Calculated properties

* CsBHBr3 (P21/c, No. 14): HSE06+D3 ΔE_f -1.0 eV/atom
* TaTiS2Se2 (C2/m, No. 12), 2D sheet, 1-layer-thick film: PET-OMat-S (machine-learned potential) (remark: doubtful: it includes the strain energy of another functional's geometry) ΔE_f -1.1 eV/atom
* YRhP (P63/mmc): PET-OMAD, quasi-harmonic to first order, on a structure that the potential relaxed and DFT didn't direction-averaged linear CTE at 300 K (MLIP) 8.3 10⁻⁶/K, MLIP-predicted mean CLTE, 300 K to 1000 K 8.8 10⁻⁶/K, Grüneisen γ (300 K, ML potential) 1.44, thermal pressure coefficient αK_T at 300 K (MLIP) 3.07 MPa/K, lattice thermal expansion coefficient (1/a)(da/dT) at 300 K with an ML potential 9.0 10⁻⁶/K, linear thermal expansivity parallel to b at T = 300 K (machine-learned force field) 9.0 10⁻⁶/K
* Sb2STe2 (R3m), sheet, 3 layers: PBE+D3(BJ) cleavage energy E_cl 0.6 J m-2
* BaHgO2 (P-6m2, No. 187): HSE06 calculated lowest direct bandgap 4.42 eV, calculated SOC-corrected band gap 3.83 eV, theoretical density 6.63 g cm⁻³, energy relative to competing phases 46 meV/atom
* LiPGeO4 (I-4): WC (remark: doubtful) m_h* (harmonic average over directions) 2.551 m_e
* PbSb2O6-type SrSb2O6 (P-31m): GGA-PBEsol (remark: without LO-TO splitting) highest-frequency Γ mode without LO–TO splitting 648 cm-1
* SrMg2N2 (P-3m1, No. 164), +1.6% equibiaxial strain in (0001): LDA cell volume per atom 14 Å3/atom
* SnGe2SiO8 (Pmmm, No. 47): PBE+D3(BJ) (remark: doubtful: it includes the strain energy of another functional's geometry) ΔE_f -1.8 eV/atom
* α-GeTe (R3m), -2% uniaxial strain along [1-100]: GGA-PBE cell volume per atom 29 Å3/atom [experiment: unstrained GeTe (Fm-3m): volume 26.81 Å³/atom (diffraction)]
* KVCl6 (C2/c, No. 15): r2SCAN+rVV10 min. optical phonon freq. 35 cm-1, maximum phonon frequency ω_max at Γ (with NAC) 389 cm-1, frequency ω for in-phase motion of potassium and its periodic copies 83 cm-1
* RuRhCoAl3 (Amm2, No. 38), (0 1 0) surface, film thickness 10.3 Å: GGA-PBE (remark: doubtful: it includes the strain energy of another functional's geometry) surface energy σ 2.3 J m-2
* Lu2RuCF2 (Immm, No. 71): r2SCAN+rVV10, from the optical spectrum Drude plasma energy ħω_p 4.19 eV
* NbSeTe (P63mc, No. 186), 2D sheet, layer count 3: rev-vdW-DF2 cleavage energy E_cl 0.4 J m-2
* Ca3SbN (P63/mmc, No. 194): r²SCAN larger of the average electron and hole effective masses 0.54 m_e
* 2H-AlP, in the unit cell of GaP: PBE+D3(BJ) m_h* (harmonic average over directions) 0.448 m_e